1. AgIrF5 (C2/c): HSE computed smallest valence-to-conduction band separation at the same k-point 2.23 eV
2. SrAgP (P63/mmc), (11-20) surface, 6.5 Å film: GGA-PBEsol specific surface energy 1.05 J/m²
3. FrCu2IBr2 (P21/m): r2SCAN+rVV10 Cu 3d orbital occupancy per atom 9.9, occupied Cu 3d band center relative to the valence band maximum -1.43 eV, I 5p orbital occupancy per atom 5.4, occupied I 5p band center relative to the valence band maximum -3.64 eV, Br 4p orbital occupancy per atom 5.6, occupied Br 4p band center relative to the valence band maximum -3.24 eV
4. β-lithium orthovanadate: r²SCAN enthalpy of formation -2.55 eV atom⁻¹
5. gadolinium nickel silicide Gd2Ni3Si5 (Ibam): r²SCAN bulk modulus B 141 GPa
6. Cd5S2Te3 (R-3m): PET-OMAD-S (machine-learned potential) min. optical phonon freq. at Γ (imag. as negative) 33.91 1/cm
7. calcium fluoride (Fm-3m), O_F–V_Ca pair: PBE0 (remark: O_F–v_Ca(+1) can rearrange into a lower defect; the host may rearrange around O_F–v_Ca(+1); O_F–v_Ca can rearrange into a lower defect; the host may rearrange around O_F(+1); the host may rearrange around v_Ca(0)) E_b (positive means attraction) for (O_F–V_Ca)• formed from O_F• + V_Ca× 3.02 eV
8. intermetallic Mg2In2Sn (C2/c): r²SCAN N(E_F) 0.37 per eV per atom
9. ordered Zr0.5Ti1.5C (P-3m1): r²SCAN lightness in the CIE L*a*b* color space 68, CIELAB a* 3, yellowness (b*) -2, CIELAB chroma 3
10. Hf2ZrAu4Sn4 (I-42m): r²SCAN rigidity modulus 43.1 GPa, E 114 GPa, Poisson's coefficient ν 0.32, calculated density 10.7 g cm⁻³, incompressibility K 105 GPa, A_U 0.44
11. NaSiBO4 (P63): r²SCAN volume 10.2 A^3/atom; vs experiment: volume 10.25 Å³/atom (diffraction)
12. intermetallic LaSn (Cmmm): r²SCAN DOS at E_F with SOC 0.53 per eV per atom